Calculated properties

When Cu₂Li₂N₂Sr (space group I4₁/amd, #141) is calculated with r2SCAN, the formation energy from the elements is -0.45 eV/atom.
When Be₂Pd₂Y (space group I4/mmm, #139) is calculated with r2SCAN, the phonon-limited resistivity at 300 K along the most conductive direction (r2SCAN) is 11.46 uOhm cm, the maximum-to-minimum directional resistivity ratio from the r²SCAN functional is 1.4, the Ziman resistivity ρe-ph at T = 77 K (r²SCAN) is 1.84 uOhm cm, the temperature coefficient of the phonon-limited resistivity at 300 K is 0.40 % per K, the r2SCAN Drude scattering time τ at 300 K is 11.2 fs and the r2SCAN plasma frequency is 5.55 eV.
We ran PBE+D3 on Al₃P₂Sb (space group I-4m2, #119) (under biaxial strain of +0.8% in the (001) plane) and found that its effective mass of electrons is 0.35 m_e.
We ran HSE06 on Ba₂O₆PoTi (space group Pmmn, #59) and found that its average volume per atom is 14.9 Å^3/atom.
We ran HSE06@PBE on antifluorite Na₂O (pressurized to 15 GPa) and found that its calculated minimum direct band gap is 4.440 eV.
We ran r2SCAN on SrFeCuAs2 (space group I-4m2) and found that its density is 5.96 g cm⁻³, its decomposition energy (negative if stable) is -18 meV atom⁻¹, its cohesive energy is 3.86 eV/atom and its density of states at the Fermi energy is 0.10 per eV per atom.
When Au₄BaK (space group P6/mmm, #191) is calculated with r2SCAN+rVV10, from the Fermi surface, the average plasma frequency ωp is 4.23 eV.
We ran PBE+D2 on a sheet of MoSe₂ (bilayer, 180° twist, Se on top of Se) and found that its bilayer binding energy is 0.227 J/m².
We ran PBEsol on KO₂Y (space group R-3m, #166) and found that its frequency of the lowest Γ-point optical mode (negative values denote imaginary frequencies) is 106.6 1/cm, its mean phonon thermal conductivity κph at a temperature of 300 K is 8.335 W/(m K), its 300 K lattice thermal conductivity (LTC) transverse to the c axis is 10.39 W/(m K), its phonon thermal conductivity along the c-axis at 300 K is 4.227 W/(m K) and its average κL at 300 K (isotopically pure) is 8.399 W/(m K).
We ran r2SCAN on Co₃Ni₂Y (space group P6/mmm, #191) and found that its density is 7.78 g cm⁻³, its decomposition energy (negative if stable) is 43 meV atom⁻¹, its cohesive energy is 4.73 eV/atom and its density of states at the Fermi energy is 0.85 per eV per atom.
When KYS2 (space group R-3m) is calculated with PBEsol, the incompressibility is 47 GPa.
We ran HSE06 on Cu₄I₃LuSe₂ (space group P3m1, #156) and found that its magnetic moment is 0.00 Bohr magnetons per atom.
When cubic KO₃Ta is calculated with HSE06, the calculated minimum direct energy gap is 4.24 eV. In experiments on it, the smallest direct gap is 4.15 eV (295 K, spectroscopic ellipsometry).
When CdCN2 (space group R-3m) is calculated with PBEsol, the incompressibility is 98 GPa.
We ran PBEsol on La/AlP(2 ML)/GaP(110) and found that its log₁₀ D(E_midgap) is 13.48 per eV and cm² and its work of separation (WoS) is 2.36 J/m².
We ran PBE on IK (space group Fm-3m, #225) (pressurized to 3 GPa) and found that its isotropic Poisson ratio (VRH) is 0.352. As measured, IK (Fm-3m) at ambient pressure has a Poisson's ratio of 0.3.